[r2SCAN] CeFe2BeB5 [Imm2], (112) surface plane: surface energy γ = 2.0 J/m^2
[r²SCAN+rVV10, with independent particles] La3AlO [Pm-3m]: film extinction coefficient at 193 nm = 1.72, real part of the film's complex refractive index at 193 nm = 0.98, layer thickness d (OD = 3, λ = 193 nm) = 66 nm
[r2SCAN] Mg3Zn2Ga [P4/mmm]: DOS at the Fermi level = 0.30 per eV per atom
[r²SCAN+rVV10] Ba4In2O7 [Cmcm]: valence-band density-of-states effective mass = 10 m0, 300 K effective density of valence-band states N_V = 8e+20 cm^-3, VB1–VB2 splitting = 0.00 eV
[HSE06 + SOC] Zn2In2S5 [P63mc], holes: Seebeck coefficient S at T = 600 K and doping concentration 1e+18 cm⁻³ = 612 μV/K, Seebeck coefficient S at T = 600 K and doping concentration 1e+19 cm⁻³ = 415 μV/K, Seebeck coefficient S at T = 600 K and doping concentration 1e+20 cm⁻³ = 219 μV/K, Seebeck coefficient S at T = 600 K and doping concentration 1e+21 cm⁻³ = 24 μV/K
[r2SCAN] BaCu2Zn3 [Cmcm]: unscreened Drude plasma frequency ħω_p = 3.95 eV, lowest principal unscreened plasma frequency = 3.60 eV, position of the lowest plasmon resonance = 10.54 eV, localised surface plasmon Q factor (−ε_1/ε_2) for 633 nm light = 0.74, opaque-surface solar absorptance α_sol = 32 %, T_vis of a 10 nm film = 35 %
[PBEsol] orthorhombic GeSe: a-axis length = 10.700 Å, lattice parameter b = 3.850 Å, lattice constant c = 4.279 Å [experiment: a = 10.84 Å (orthorhombic layered alpha phase, powder, Pnma setting, X-ray diffraction reference card, on the paper's own axes)]
[r2SCAN] Y2Mn4GaGe3 [Amm2]: average volume per atom = 18 Å3/atom
[optB88-vdW] Sn4HfS4Se6 [P3m1]: formation energy from the elements = -0.6 eV atom⁻¹
[SOGGA] Lu4PAsBiSb [P2/m]: formation energy from the elements = -1.2 eV atom⁻¹
[HSE06] zinc-blende InP [F-43m], C on P's site next to Cd on In's site (remark: C_P–Cd_In can rearrange into a lower defect; shallow levels aren't counted): minimum stable defect charge q = -2 e
[r2SCAN] BaSrZn5 [Pnma]: bare plasma frequency ω_pl = 2.73 eV, root mean square (RMS) electron velocity on the Fermi surface = 4.05 ×10⁵ m/s, resistivity–mean free path product (ρλ) = 29.6 ×10⁻¹⁶ Ω m², min. plasma freq. = 1.90 eV, largest principal value of ω_p = 3.08 eV, resistivity scaling figure of merit ρλ for the best axis = 23.5 ×10⁻¹⁶ Ω m²